{"compound": "trigonal Mg2Zn2S3Se", "space_group": "P3m1", "method": "PBEsol", "volume [Å³ per atom]": 22}
{"compound": "rhombohedral BN", "system": "-1.5% isotropic strain within the (0001) plane", "method": "HSE06", "calculated band gap [eV]": 5.5, "lab value": "unstrained BN (3-layer polytype, R3m): optical gap = 5.95 eV (8 K, micro-photoluminescence)"}
{"compound": "tetragonal ordered Ga0.5Al0.5P", "space_group": "I-42d", "system": "holes", "method": "r2SCAN with spin–orbit coupling", "highest power factor over relaxation time (300 K) [×10¹⁰ W/(m K² s)]": 18, "highest power factor over relaxation time (600 K) [×10¹⁰ W/(m K² s)]": 49, "highest power factor over relaxation time (900 K) [×10¹⁰ W/(m K² s)]": 88}
{"compound": "tetragonal Rh2ZrGa", "space_group": "I4/mmm", "method": "r²SCAN", "plasma frequency [eV]": 4.79, "rms Fermi velocity [×10⁵ m/s]": 7.26, "resistivity times mean free path [×10⁻¹⁶ Ω m²]": 15.7, "lowest plasma frequency [eV]": 1.76, "highest plasma frequency [eV]": 7.90, "resistivity times mean free path along best axis [×10⁻¹⁶ Ω m²]": 5.88}